Calculated properties

r2SCANh run on As4BaCaCs2K3Li3Ni2S4 (space group P-1) finished: calculated energy gap = 1.4 eV
r²SCAN run on AlSSi (space group Cmcm) finished: calculated energy gap = 0.8 eV
r2SCAN+rVV10 run on K2MnSe3 (space group C2/c) finished: calculated energy gap = 0.0 eV
WC run on BGaNSb (space group P3m1), biaxially strained by +3.6% in the (0001) plane finished: calculated energy gap = 0.0 eV
r²SCAN run on GaIn8Mg6 (space group R-3) finished: calculated energy gap = 0.0 eV
HSE06 run on HfLiO4Sc (space group Imma) finished: calculated energy gap = 5.5 eV
HSE06 run on BrCdCu2I3 (space group Cm) finished: calculated energy gap = 2.4 eV
PBEsol run on CoNi3Si4 (space group R3), +2% biaxial strain in the (11-20) plane finished: calculated energy gap = 0.0 eV
rev-vdW-DF2 run on rock-salt ThC (space group Fm-3m), (001) surface, 5.3 Å film finished: calculated energy gap = 0.0 eV [lab value: bulk ThC (Fm-3m): band gap = 0 eV (a metal, no gap)]
HSE06 run on Rh8Pd (space group I4/mmm), (110) surface, 11.4 Å film finished: calculated energy gap = 0.0 eV
HSE06 run on O6Sr2WZr (space group P-1) finished: calculated energy gap = 0.7 eV
SCAN run on STeTi (space group P3m1), lattice fixed to that of HfSTe finished: calculated energy gap = 0.2 eV
HSE06 run on MgHfO3 (magnesium hafnate) (space group R-3) finished: calculated energy gap = 6.8 eV
B3LYP run on Cr2O3 (chromia) (space group R-3c), using the r2SCAN+U-optimized structure finished: calculated energy gap = 4.6 eV [lab value: band gap = 3.3 eV (crystalline)]
evGW0@r2SCAN run on BaTiO3 (barium titanate) (space group C2221) finished: calculated energy gap = 4.1 eV [lab value: BaTiO3 (perovskite, P4mm): band gap = 3.22 eV]
HSE06 run on half-Heusler GeHfPt finished: calculated energy gap = 1.5 eV
HSE06 run on Ag3BiCd2O6 (space group C2/m) finished: calculated energy gap = 0.8 eV
an optimally tuned hybrid with spin-orbit coupling run on BaCuFSe (space group P4/nmm), at the r2SCAN geometry finished: calculated energy gap = 2.9 eV [lab value: band gap = 3.0 eV (optical measurement)]
HSE06 run on CoF6Pt (space group R-3) finished: calculated energy gap = 3.5 eV
HSE06 run on H9K2Mn (space group P-62m) finished: calculated energy gap = 5.3 eV
r²SCAN run on Cd2P2Se2Sr3 (space group R-3m) finished: calculated energy gap = 1.5 eV
r2SCAN+rVV10 run on BiCaCl6Fr (space group P312) finished: calculated energy gap = 4.5 eV
HSE06 run on B2O6SnZr (space group R-3) finished: calculated energy gap = 4.6 eV
WC run on perite (BiClO2Pb) finished: calculated energy gap = 2.1 eV [lab value: optical gap = 2.45 eV (at an unstated temperature, by diffuse reflectance, on a powder)]
HSE06 run on N2S3Cl2 (thiodithiazyl dichloride) (space group P21) finished: calculated energy gap = 2.3 eV
MN15-L run on Ag4F3H (space group Pm-3m) finished: calculated energy gap = 1.2 eV
HSE06 run on Ca2AuZn2 (space group Immm) finished: calculated energy gap = 0.0 eV
r2SCAN+rVV10 run on BaNb2O6 (barium metaniobate) (space group Pbam) finished: calculated energy gap = 3.1 eV [lab value: BaNb2O6 (C2221): band gap = 3.84 eV (powder, diffuse reflectance)]
r2SCANh run on CrGa20O48Y11 (space group C2) finished: calculated energy gap = 3.9 eV
PBEsol run on Cd3Mg2SSe4 (space group R3m) finished: calculated energy gap = 1.0 eV
r²SCAN run on As2BaPdZn (space group I-4m2) finished: calculated energy gap = 0.0 eV
r²SCAN run on CuPd3Si4Sr2 (space group P-4m2) finished: calculated energy gap = 0.0 eV